CsAg7S4 (P4/n, Z = 4, 296 K, diffraction) by measurement -> unit-cell volume 1050 Å³